Calculated properties

NdSF (space group #67)
functional: DFT (r2SCAN)
remark: doubtful: it includes the strain energy of another functional's geometry
formation energy: -3.38 eV/atom

V6Au3C4 (space group #162)
functional: DFT (r2SCAN)
formation energy: -0.49 eV/atom

MoTa2W3 (space group #35)
functional: optB88-vdW
formation energy: -0.05 eV/atom

SnPdTe3Se (space group #156)
functional: PET-OMAD-S (machine-learned potential)
formation energy: -0.23 eV/atom

BaHgGeS4 (space group Ama2)
functional: r2SCAN+rVV10
formation energy: -1.04 eV/atom

Y2PdNiAl4 (space group #38)
functional: DFT (PBEsol)
formation energy: -0.73 eV/atom

Pd2InMg (space group #225)
functional: SevenNet-0 (machine-learned potential)
formation energy: -0.67 eV/atom

K2CuNbS4 (space group #70)
functional: BLYP
formation energy: -1.19 eV/atom

RuCu8 (space group #139)
functional: DFT (PBEsol)
formation energy: 0.14 eV/atom

Cs2SbCl4F2 (space group #2)
functional: r2SCAN+rVV10
formation energy: -2.03 eV/atom

Mo2N (space group I41/amd)
functional: SCAN
formation energy: -0.30 eV/atom
observed: formation enthalpy -69.61 kJ/mol (powder, 298 K, combustion calorimetry)

KScTeSe (space group #1)
functional: DFT (PBEsol)
formation energy: -1.43 eV/atom

HfZrB4 (space group #47)
functional: DFT (r2SCAN)
formation energy: -1.07 eV/atom

La6Si2AsI3 (space group #12)
functional: r2SCAN+rVV10
formation energy: -1.35 eV/atom

HfNF (space group #14)
functional: DFT (r2SCAN)
formation energy: -2.85 eV/atom

Y2Mn3RuSi4 (space group C222)
functional: MACE-MPA-0 (machine-learned potential)
formation energy: -0.72 eV/atom

DyCrTeO6 (space group P-31c)
functional: r2SCAN+U
formation energy: -2.42 eV/atom

CaRuSn2 (space group #63)
functional: DFT (r2SCAN)
formation energy: -0.43 eV/atom

CrFe2AlC (space group #123)
functional: DFT (r2SCAN)
formation energy: -0.01 eV/atom

stibnite Sb2S3 (space group Pnma)
functional: LAK
formation energy: -0.29 eV/atom
observed: formation enthalpy -35.7 kcal/mol (291 K)

Cs2Ga2Sb2O7 (space group #164)
functional: DFT (r2SCAN)
formation energy: -1.85 eV/atom

Y6ZrS8 (space group #225)
functional: DFT (r2SCAN)
formation energy: -2.25 eV/atom

Ba3PO4N (space group #14)
functional: DFT (r2SCAN)
formation energy: -2.63 eV/atom

Ca2Pd4InSn (space group #164)
functional: hybrid DFT (HSE06)
remark: doubtful: it includes the strain energy of another functional's geometry
formation energy: -0.84 eV/atom